Within r²SCAN, HfTi3C4 [R-3m] is found to have a bulk modulus B_0 of 255 GPa. Within r²SCAN, Au2Cu2Ni [C2/m] is found to have a bulk modulus B_0 of 169 GPa. S5Sr2Te2 [P-1] was studied in r2SCAN+rVV10, where its bulk modulus B_0 equals 33 GPa. CuPdTe4 [P2/m] was studied in r²SCAN, where its bulk modulus B_0 equals 62 GPa. Within r2SCAN+rVV10, CaIrSrZn [R3m] is found to have a bulk modulus B_0 of 31 GPa. NaTl2RhF6 [Fm-3m] was studied in r²SCAN, where its bulk modulus B_0 equals 52 GPa. HgK2P2Rb2 [R-3m] was studied in PET-OMat-S (machine-learned potential), where its bulk modulus B_0 equals 15 GPa. NTc2 [P6_3/mmc] was studied in r²SCAN, where its bulk modulus B_0 equals 366 GPa. AgAs2Ga3Se2 [P-4m2] was studied in r²SCAN, where its bulk modulus B_0 equals 64 GPa. As2Ba3N2Sr3 [P6_3/mmc] was studied in r2SCAN+rVV10, where its bulk modulus B_0 equals 43 GPa. Within PET-OMAD-S (machine-learned potential), barium metal [Im-3m] is found to have a bulk modulus B_0 of 7 GPa. In experiments on it, the bulk modulus is 9.3 GPa (quoted experiment). hydrated lime [P-3m1] was studied in revPBE, where its bulk modulus B_0 equals 14 GPa. Experimentally, it has a bulk modulus of 33 GPa. AlGa5NP5 [Cm] was studied in PET-MAD-S 1.6 (machine-learned potential), where its bulk modulus B_0 equals 88 GPa. Within r²SCAN, Al9CaSr4 [R-3m] is found to have a bulk modulus B_0 of 46 GPa. Au6Ba2Ge [P-3m1] was studied in r²SCAN, where its bulk modulus B_0 equals 69 GPa. Within r²SCAN, GaNaTe4Zn2 [I-4] is found to have a bulk modulus B_0 of 39 GPa. CdSe [Pm-3n] was studied in r²SCAN, where its bulk modulus B_0 equals 41 GPa. As measured, CdSe (wurtzite, P63mc) has a bulk modulus of 53 GPa. Within r²SCAN, Pt3Al [Pm-3m] is found to have a bulk modulus B_0 of 248 GPa. N2OTaY [Ima2] was studied in r²SCAN, where its bulk modulus B_0 equals 219 GPa. FeRh2Sc [Fm-3m] was studied in r²SCAN, where its bulk modulus B_0 equals 175 GPa. Within r²SCAN, Sr2HfZrO6 [P21/c] is found to have a bulk modulus B_0 of 163 GPa. hexagonal lanthanum(III) oxide [P-3m1] (r2SCAN-optimized structure) was studied in RPA (remark: Reuss's bound; only a stand-in for this quantity), where its bulk modulus B_0 equals 118 GPa. Measurements on it find a bulk modulus of 113 GPa (powder, high-pressure equation of state). I3S24Sb [R3m] was studied in r2SCAN+rVV10, where its bulk modulus B_0 equals 11 GPa. Within r2SCAN+rVV10, Bi10Se3 [R-3m] is found to have a bulk modulus B_0 of 37 GPa.